The element No has a first ionization energy of 639 kJ/mol. The element Lr has a first ionization energy of 479 kJ/mol.